When lithium hydrogen selenide (Pmc2₁, No. 26) is calculated with DFT-PBEsol, the volume is 17.7 Å³ per atom.
When Fr2PmAgBr6 (Fm-3m) is calculated with r2SCAN+rVV10, the electron density of states mass is 0.92 m_e, the effective density of conduction states at 300 K is 2.2e+19 per cm³, the distance to the next conduction band is 0.02 eV, the hole mass is 0.78 m_e, the hole density of states mass is 6.7 m_e and the effective density of valence states at 300 K is 4.4e+20 per cm³.
We ran DFT-r2SCAN on ZrSi₆ (R3̄m, No. 166) and found that its density is 3.21 g/cm³, its energy above competing phases is 183 meV/atom, its cohesive energy is 4.91 eV/atom and its states at Fermi level is 0.19 per eV per atom.
We ran r2SCANh on SrLa₂Bi₂Mg₃O₁₂ (P1, No. 1) and found that its computed band gap is 3.35 eV.
Experiment gives unstrained PtAl (cubic chiral B20 (FeSi type), P213) a band gap of 0 eV (metallic, no gap). When B20 PtAl (P213) (+1.5% shear strain between [110] and [001]) is calculated with DFT-r2SCAN, the computed band gap is 0.00 eV.
When Sr₃Al₅ (P6₃/mmc, No. 194) is calculated with DFT-r2SCAN, the volume is 26.4 Å³ per atom.
When V₆Al₂Sn (C2/m, No. 12) is calculated with DFT-r2SCAN, the computed band gap with spin-orbit coupling is 0.00 eV.
We ran DFT-HSE06 on Mg2ZnNiO4 (P2/m) and found that its sizes of the largest moments within atomic spheres (Ni) is 1.71 μB.
When Ga substituting for Cd (GaCd) in K₂CdAsH (P2₁/m, No. 11) (on 1 of 8 sublattice sites) is calculated with MACE-MPA-0 (machine-learned potential), the substitution energy is 0.08 eV.
When Sr₂Pd₆AsTe (Pmmn, No. 59) is calculated with DFT-r2SCAN, the electrons per atom (filled shells, Te 5s) is 1.7, the band centre from the Fermi level (filled shells, Te 5s) is -13.00 eV, the electrons per atom (filled shells, Te 5p) is 4.4 and the band centre from the Fermi level (filled shells, Te 5p) is -4.62 eV.
We ran G₀W₀@r2SCAN (with r2SCAN's spin-orbit coupling added) on Zr3GeO8 (I-42m) and found that its computed least direct gap by G0W0 with spin-orbit coupling is 6.34 eV and its computed excess of the least direct gap over the band gap by G0W0 with spin-orbit coupling is 0.19 eV.
We ran AM05 on Mg₃AuAg₂ (P4/mmm, No. 123) and found that its computed band gap is 0.00 eV.
When LaYO₂ (R3̄m, No. 166) is calculated with r2SCAN+SOC (remark: The undoped crystal's own electrons and holes change the coefficient by 10 μV/K or more up to 10²⁰ per cm³ at 300 K, up to 10²¹ at 600 K and up to 10²¹ at 900 K, and the second set's often at heavier doping and lower temperature too. Those values, of which some even have their sign reversed, hang on the overlap, and on giving electrons and holes the same relaxation time. r2SCAN can close a real gap. HSE06 gives these bands no gap), the undoped carriers of each sign (300 K) is 1.7e+20 per cm³, the undoped carriers of each sign (600 K) is 3e+20 per cm³ and the undoped carriers of each sign (900 K) is 4.7e+20 per cm³.
We ran optPBE-vdW on TaAs (I41md) (+2% uniaxial strain along [100], other dimensions held) and found that its computed band gap is 0.00 eV.
When La₂AgAuSi₂ (P6̄m2, No. 187) is calculated with DFT-HSE06, the computed band gap is 0.00 eV.
We ran DFT-HSE06 on the inner-shell 4f7/2 electrons of Pb atoms in PX-phase lead titanium oxide and found that its binding energy from the valence band top is 134.65 eV.
We ran DFT-HSE06 on CrRu2Rh6 (C2/m) and found that its volume is 13.2 Å³ per atom.
We ran DFT-r2SCAN on Sc₂AgGe₂ (P4/mbm, No. 127) and found that its computed band gap is 0.00 eV.
We ran r2SCAN+rVV10 on Sr₄S₃ (R3̄m, No. 166) and found that its shear modulus is 21.1 GPa, its Young's modulus is 53.7 GPa, its Poisson ratio is 0.27, its density is 3.39 g/cm³, its hydrostatic bulk modulus is 39.6 GPa and its universal anisotropy index is 0.26.
When Co₂MoGa (P4/mmm, No. 123) is calculated with DFT-r2SCAN, the colour CIELAB (L*) is 77, the colour CIELAB (a*) is 2, the colour CIELAB (b*) is -4 and the colour CIELAB (C*) is 5.
When Ca₂PbSe₃ (P3̄m1, No. 164) is calculated with DFT-HSE06, the formation energy is -1.66 eV per atom.
When C substituting for O (CO) in SrTe₃O₈ (P4₂/m, No. 84) (8k site at (0.19, 0.59, 0.19)) is calculated with r2SCAN with HSE06 band edges (remark: further charges may be stable), the unpaired electrons (charge +4) is 0.00, the unpaired electrons (charge +3) is 1, the unpaired electrons (charge +2) is 0.00, the unpaired electrons (charge +1) is 1 and the unpaired electrons (charge 0) is 0.00.
When NbN (hexagonal epsilon-NbN, P63/mmc) at ambient pressure is measured, the shear modulus is 200.5 GPa (ceramic, 300 K, ultrasonic interferometry). When NbN (ε, hexagonal, P63/mmc) at ambient pressure is measured, the Young's modulus is 480 GPa. We ran PET-OMAD-S (machine-learned potential) on WC-type niobium mononitride (pressure: 5 GPa) and found that its shear modulus (Hill average) is 195.9 GPa, its Young's modulus (Hill average) is 487.6 GPa, its elastic constant C11 is 543.7 GPa, its elastic constant C12 is 193.3 GPa, its elastic constant C13 is 172.7 GPa and its elastic constant C33 is 714.5 GPa.
We ran DFT-r2SCAN on Sr₃Ca₂Au (Immm, No. 71) and found that its absorption of a small sphere in water (400 to 700 nm) is 77 μm²/μm³ and its absorption of a small sphere in water (700 to 1350 nm) is 6.6 μm²/μm³.
We ran DFT-r2SCAN on 9R-barium ruthenate and found that its electron effective mass is 6.20 electron masses.
As measured, Ni(OH)2 (P-3m1) has an optical gap of 3.7 eV (approximate, p-type, discharged electrode material, optical absorption). When nickel dihydroxide (Cm, No. 8) is calculated with DFT-HSE06, the computed band gap is 4.95 eV.
We ran DFT-r2SCAN on Ca8AgAl2 (Immm) and found that its energy above hull is 88 meV/atom, its cohesive energy is 2.53 eV/atom and its density is 2.29 g/cm³.
We ran DFT-r2SCAN on Ca₃Ru₂Ge₄ (C2/m, No. 12) (remark: metallic, and in good metals electrons carry most of the heat) and found that its bulk over shear modulus is 1.90, its longitudinal sound speed is 4.77 km/s, its transverse sound speed is 2.65 km/s, its mean sound speed is 2.95 km/s, its Debye temperature is 320 K and its minimum lattice thermal conductivity is 0.74 W/(m K).
We ran r2SCAN+rVV10 on amorphous La-Lu-O-N (cation ratio La:Lu = 50:50, N/(N+O) = 0.13) (remark: a learned potential made the glass; this method failed its lab check; its conductivities tend to be low) and found that its Allen-Feldman thermal conductivity (600 K) is 0.781 W/(m K).
We ran DFT-r2SCAN on Sc7Sb (Fm-3m) and found that its magnetisation is 0.19 T and its spin polarisation at Fermi level is 12 %.
We ran DFT-r2SCAN on SrPd₄Sn₆ (I4̄2m, No. 121) and found that its computed band gap is 0.00 eV.
We ran r2SCAN+rVV10 on Pm3̄m Cu₃Au(111) grown on Pbcm PbO(100) (remark: this method failed a lab check: work of separation) and found that its work of separation is 0.79 J/m².